Calculated properties

Q: What does a Pourbaix diagram (r2SCAN, with tabulated energies of ions and oxides) give for Sr₂CuAl₇ in P-4m2, tetragonal (pH: 7)?
A: The aqueous decomposition free energy ΔG_pbx at 0 V and pH 7 is 4.01 eV/atom and the dissolved plus gaseous atom fraction on an O- and H-free basis (pH = 7, E = 0 V) is 20 %.

Task: estimate the r2SCAN+rVV10 result for a film of InP (110) on IrAs₃ (110).
Answer: work of separation 1.64 J m-2, minimum interfacial distance 2.33 Å and interfacial dipole shift 0.15 eV